Crystal; Space group; Case; observed; Method; Remark; Computed band-gap energy [eV]
Br6CaCs2Pu; Fm-3m, no. 225; -; -; HSE06; -; 1.46
BeGeN2; Pna2_1, no. 33; -; BeGeN2 (Pmc21): band gap = 4.9 eV (powder, diffuse reflectance); HSE06; -; 5.00
SiSSe; Ibam, no. 72; random alloy; -; HSE06; -; 3.13
LuNaO2; R-3m, no. 166; -; -; HSE06; -; 5.59
NaNO2; Imm2; -; optical gap = 3.14 eV (293.15 K, optical absorption edge); HSE06; -; 4.36
Hg2Mg3Se3Te2; Cm; -; -; HSE06; -; 1.43
C8H22CeCl3O3; P-1, no. 2; -; -; r2SCAN+rVV10; -; 1.03
CuGePdRh; F-43m, no. 216; -; -; HSE06; -; 0.00
Ba8HfTi7O24; I4mm; -; -; GW (G0W0@r2SCAN); -; 3.60
Ag2AlBSe4; I-4; -; -; HSE06; -; 2.37
omeiite (OsAs2); Pnnm; -; optical gap = 0.9 eV (298 K, approximate, diffuse reflectance); GW (G0W0@r2SCAN); -; 1.01
AlTh; Cmcm, no. 63; -; -; r2SCAN; -; 0.00
Ir2Sb2VY; Pmn2_1, no. 31; -; -; r2SCAN; -; 0.52
CeK2O12Te3; R-3m, no. 166; -; -; HSE06; -; 3.46
AgScCl4; C2/m; -; -; r2SCAN+rVV10; -; 1.97
C6H7N3O3; P2_1/c, no. 14; (001)-plane biaxial strain: +0.8%; -; rVV10; -; 2.98
MgPb3S2Se2; R-3m, no. 166; -; -; TM; -; 0.28
InSe; Pnnm; -; InSe (hexagonal): band gap = 1.32 eV (30 K); PBEsol+D3; doubtful: it relaxed to a cell whose proportions differ from the given one's by over 8%; 0.04
As2Li3Np; P-3m1, no. 164; -; -; HSE06; -; 0.00
KRhS3U; Cmcm, no. 63; -; -; HSE06; -; 0.00
FrPdPo; C2/m, no. 12; -; -; r2SCAN+rVV10; -; 0.00
Br2I4NbRb2; I4/mmm, no. 139; -; -; WC; doubtful: a missing or small moment may come from starting with too little spin, or none; 0.00
AgCo3Sn3; Cm, no. 8; -; -; AM05; -; 0.00
InBi; P4/nmm; +0.8% biaxial strain in the (110) plane; -; HSE12; -; 0.00